{"formula": "Cd2Sn3O8", "sg": "C2/m", "case": "at a pressure of 6 GPa", "xc": "SevenNet-0 (machine-learned potential)", "volume [Å³/atom]": 13.5}
{"formula": "Ag7Si", "sg": "Fm-3m", "xc": "MACE-MPA-0 (machine-learned potential)", "volume [Å³/atom]": 17.6}
{"formula": "Y2Mn3Si5", "sg": "Cm", "xc": "r2SCAN meta-GGA", "volume [Å³/atom]": 15.7}
{"formula": "Mn2Co3Al", "sg": "Cmmm", "xc": "r2SCAN+rVV10", "volume [Å³/atom]": 11.3}
{"formula": "alpha-oxygen (O)", "case": "at a pressure of 1.5 GPa", "xc": "BLYP+D3", "volume [Å³/atom]": 14.6}
{"formula": "HfRhP", "sg": "P21/m", "xc": "r2SCAN meta-GGA", "volume [Å³/atom]": 15.0}
{"formula": "vanadium aluminum carbide MAX phase", "sg": "P63/mmc", "case": "-1% isotropic strain within the (11-20) plane", "xc": "DFT (PBEsol)", "volume [Å³/atom]": 11.5}
{"formula": "MoxCr1−xSi2 (x = 0.238)", "sg": "P6222", "case": "chemically disordered alloy", "xc": "r2SCAN meta-GGA", "volume [Å³/atom]": 12.0}
{"formula": "CrWO3", "sg": "P21/c", "xc": "r2SCAN+U", "volume [Å³/atom]": 11.2}
{"formula": "Li4RuSi", "sg": "P4/nmm", "xc": "r2SCAN meta-GGA", "volume [Å³/atom]": 15.5}
{"formula": "RuAl3", "sg": "Pm-3n", "xc": "SCAN", "volume [Å³/atom]": 14.2}
{"formula": "ordered Ga0.25In0.25Al0.5N", "sg": "C2/m", "xc": "DFT (PBEsol)", "volume [Å³/atom]": 9.7}
{"formula": "La18Ir3CoNi2", "sg": "P-1", "case": "at a pressure of 6 GPa", "xc": "DFT (PBEsol)", "volume [Å³/atom]": 26.1}
{"formula": "Y4SiAsSe2", "sg": "P2/m", "xc": "r2SCAN meta-GGA", "volume [Å³/atom]": 24.6}
{"formula": "Gd2S3-type scandium oxide", "sg": "Pnma", "measured": "Sc2O3 (Ia-3): volume = 11.92 Å³/atom (diffraction)", "xc": "r2SCAN+D3(BJ)-ATM", "volume [Å³/atom]": 10.2}
{"formula": "Pd2Pb", "sg": "P63/mmc", "case": "+2% biaxial strain in the (0001) plane", "xc": "EAM (force field)", "volume [Å³/atom]": 20.1}